Calculated properties

Crystal, Space group, Case, Method, Remark, Result, experimental value
AsInS4, I-4, -, r2SCAN+rVV10, -, quadrupole coupling size (As) 2.83 MHz; highest NQR line (As) 1.41 MHz; field gradient Vzz (S) 19.3 ×10²¹ V/m²; field gradient's asymmetry (S) 0.87; quadrupole coupling size (S) 32.4 MHz; highest NQR line (S) 18.1 MHz, -
BiIn3O8Sr2, R3m, 600 K, r2SCAN, -, lattice thermal conductivity (a) 2.5 W/(m K); lattice thermal conductivity (b) 2.5 W/(m K); lattice thermal conductivity (c) 2.0 W/(m K), -
C18H30Br2N6O8, P-1, -, r2SCAN with spin–orbit coupling, -, r2SCAN gap with the coupling 2.11 eV, -
tetradymite-type Sb2SeTe2, -, hole-type charge carriers, r2SCAN with spin–orbit coupling, "The undoped crystal's own electrons and holes change the coefficient by 10 μV/K or more up to 10¹⁸ per cm³ at 300 K, up to 10¹⁹ at 600 K and up to 10²⁰ at 900 K, and the second set's often at heavier doping and lower temperature too. Those values hang on the gap, and on giving electrons and holes the same relaxation time. r2SCAN usually makes a gap too narrow. HSE06 gives these bands a gap of 0.03 eV", Seebeck coefficient at 600 K (doping 1e+19 per cm³) 261 μV/K; Seebeck coefficient at 600 K (doping 1e+20 per cm³) 200 μV/K; Seebeck coefficient at 600 K (doping 1e+21 per cm³) 75 μV/K, -
LaAl4, I4/mmm, -, r2SCAN, -, shear modulus 30 GPa; Young's modulus 80 GPa, -
CaAuBi, P63/mmc, -, PET-OMAD-S (machine-learned potential), -, volume 26.5 Å³/atom, CaAuBi (F-43m): volume = 26.80 Å³/atom (diffraction)
BaCaTe2, R3m, -, r2SCAN+rVV10 shifted to the HSE06 gap, -, refractive index at long wavelengths 2.40; electronic permittivity 5.74; refractive index at 589 nm 2.59; birefringence at long wavelengths 0.094; birefringence at 589 nm 0.147; onset of direct absorption at 1 per μm 2.83 eV, -
MoZn3, Pm-3m, -, r2SCAN, -, density 8.65 g/cm³; energy above competing phases -42 meV/atom; cohesive energy 2.58 eV/atom; states at Fermi level 0.21 per eV per atom, -
W/AlAs (001) metal-semiconductor junction, -, -, r2SCAN with HSE06 band edges, this method failed a lab check: a barrier's change between two contacts on one III–V crystal; this method failed a lab check: a barrier's change between two nitrides or other such compounds on Si or Ge, electron barrier 1.08 eV; hole barrier 0.91 eV, -
RbF·H2O, Pnma, -, r2SCAN, -, energy above hull 0.0 meV/atom; cohesive energy 3.63 eV/atom; density 2.94 g/cm³, -
AlGaIn6P8, R3m, -, r2SCAN, -, lowest optical phonon at the zone centre (negative if imaginary) 30.22 cm⁻¹; mean lattice thermal conductivity at 300 K 30.06 W/(m K); lattice thermal conductivity across the c axis at 300 K 33.84 W/(m K); lattice thermal conductivity along the c axis at 300 K 22.51 W/(m K); mean lattice thermal conductivity at 300 K with a single isotope of each element 30.29 W/(m K), -
Pd5AgBi2, I4/mmm, -, r2SCAN, -, plasma frequency 4.87 eV; rms Fermi velocity 6.77 ×10⁵ m/s; resistivity times mean free path 14.8 ×10⁻¹⁶ Ω m²; lowest plasma frequency 4.53 eV; highest plasma frequency 5.03 eV; resistivity times mean free path along best axis 14.0 ×10⁻¹⁶ Ω m², -